Calculated properties

Formula, Symmetry, System, measured, Theory, Remark, Highest-frequency Γ mode without LO–TO splitting [1/cm]
NiHf6Sb2, "P-62m, No. 189", -, -, r2SCAN, without LO-TO splitting, 221
alpha-cristobalite silicon dioxide, "P41212, No. 92", -, "highest zone-centre phonon 1196 cm⁻¹ (powder, infrared spectroscopy)", PET-OMat-S (machine-learned potential), without LO-TO splitting, 1176
AlTl3In3As7, "R3m, No. 160", -, -, MACE-MPA-0 (machine-learned potential), without LO-TO splitting, 306
Ta2FeMg2O8, "C2/c, No. 15", -, -, r²SCAN+U, without LO-TO splitting, 852
MnRe2O8 (manganese perrhenate), "C2/m, No. 12", -, -, r²SCAN+U+rVV10, without LO-TO splitting, 1015
Sn2InCuBa, "Imm2, No. 44", -, -, PET-MAD-S 1.6 (machine-learned potential), without LO-TO splitting, 175
NaHg2O2I, P6222, -, -, r2SCAN, without LO-TO splitting, 594
Ag6AsF12, "R-3, No. 148", -, -, r2SCAN, without LO-TO splitting, 652
GaHg2AgSe4, "I-42m, No. 121", -, -, PBEsol, without LO-TO splitting, 229
Sc2SbBi, P63/mmc, at 2 GPa, -, r2SCAN, without LO-TO splitting, 261
hexagonal molybdenum(IV) telluride, -, under 1 GPa pressure, MoTe2 (P63/mmc) at ambient pressure: highest zone-centre phonon 290 cm⁻¹ (micro-Raman), r²SCAN+rVV10, without LO-TO splitting, 295
SnHfS4, "C2/c, No. 15", -, -, rVV10, without LO-TO splitting, 319
Sn2HfO6, "P-31m, No. 162", -, -, r2SCAN, without LO-TO splitting, 725
Cd2HgZnSeTe3, Pmm2, -, -, r2SCAN, without LO-TO splitting, 186
GeO2 (germanium oxide), "Ama2, No. 40", -, "GeO2 (rutile, P42/mnm): highest zone-centre phonon 870 cm⁻¹ (single crystal, nonpolarized backscattering Raman)", r2SCAN, without LO-TO splitting, 957
ZnSr3Sb2O9, "P-3m1, No. 164", -, -, r2SCAN, has imaginary modes; without LO-TO splitting, 796